Simulation summary

## Y3Ag2Au (space group P4/mmm, no. 123)
DFT (r2SCAN) results
4d-projected local density of states at the Fermi level per eV per yttrium atom: 0.71
4d-projected local density of states at the Fermi level per eV per silver atom: 0.053
5d-projected local density of states at the Fermi level per eV per gold atom: 0.073

## La3NiGaS7 (space group P6_3, no. 173)
DFT (r2SCAN) results
remark: without LO-TO splitting
maximum zone-center phonon frequency (no LO-TO splitting): 376 cm⁻¹

## ordered Ga0.5Al0.5CrO3 (space group R3, no. 146)
hybrid DFT (HSE06) results
magnitude of the largest Cr magnetic moment within atomic spheres: 2.48 μ_B

## Ca2(BO3)Cl (space group P2_1/c, no. 14), hole carriers
r²SCAN + spin-orbit coupling results
remark: The holes are so heavy that they may hop rather than move in bands, which the calculation assumes
thermopower at 300 K for a doping level of 1e+18 cm⁻³: 716 μV K⁻¹
thermopower at 300 K for a doping level of 1e+19 cm⁻³: 517 μV K⁻¹
thermopower at 300 K for a doping level of 1e+20 cm⁻³: 320 μV K⁻¹
thermopower at 300 K for a doping level of 1e+21 cm⁻³: 135 μV K⁻¹

## CH4N2Se (space group P-42_1m, no. 113), biaxially strained by +2% in the (001) plane
r²SCAN+D3(BJ) results
remark: doubtful: the result may have an error that comes from the set-up or the analysis
electron band mass: 2.09 m_e

## CaMg2 (space group Fd-3m, no. 227)
DFT (r2SCAN) results
volume per atom: 28 Å³/atom
expt.: CaMg2 (P63/mmc): volume = 28.74 Å³/atom (293 K, diffraction)

## As3Se2 (space group R-3m, no. 166)
linear response in r²SCAN results
remark: relaxed again to a c axis 11% longer than its try's
electron-phonon coupling constant: 0.51

## SiTe2 (silicon ditelluride) (space group I-42d, no. 122), (001) facet, terminated by a half-occupied layer of Te over Si, from the bulk band edges
hybrid DFT (HSE06) results
surface ionization potential: 6.1 eV

## U2PtAl3 (space group P63/mmc)
DFT (r2SCAN) results
E_form: -0.6 eV atom⁻¹

## GaAlP2 (space group R-3m)
GFN1-xTB (tight binding) results
min. optical phonon freq. at Γ (imag. as negative): 51.03 cm⁻¹

## Sr3La2UAs6 (space group C2/m, no. 12)
r²SCAN+rVV10 results
number of 5d electrons per lanthanum atom in filled states: 1.9
number of 4f electrons per lanthanum atom in filled states: 0.2
occupied La 4f band centre relative to the VBM: -0.82 eV
number of 6d electrons per uranium atom in filled states: 2.9
number of 5f electrons per uranium atom in filled states: 2.7
occupied U 5f band centre relative to the VBM: -0.63 eV

## La2RuRh3Si4 (space group P-4m2, no. 115), neutral vacant lanthanum site, La-rich
DFT (r2SCAN) results
defect formation energy (no ionic relaxation): 4.36 eV
total moment difference (final − initial): 0.0 μ_B

## Ba2HfSe4 (space group I4/mmm, no. 139)
r²SCAN+rVV10 results
shear modulus: 27.4 GPa
Young's modulus: 70.5 GPa
Poisson coefficient: 0.28
crystallographic density Dx: 5.93 g/cm3
bulk modulus −V(∂P/∂V): 54.5 GPa
universal anisotropic index: 0.71

## TiInSn (space group Cmcm), on the lattice of ZrInSn
DFT (r2SCAN) results
average nearest-neighbour interatomic distance: 2.971 Å
mean bond length between the Ti site and its 12 nearest neighbours: 3.202 Å

## TiNbRu2 (space group Fm-3m, no. 225)
DFT (r2SCAN) results
bulk modulus B: 240 GPa

## Rb3Sc2HfTe6 (space group C2/m)
r²SCAN+rVV10 results
avg. Bader vol. (Rb): 28.8 Å³
avg. Bader vol. (Sc): 12.3 Å³
avg. Bader vol. (Hf): 15.7 Å³
avg. Bader vol. (Te): 44.9 Å³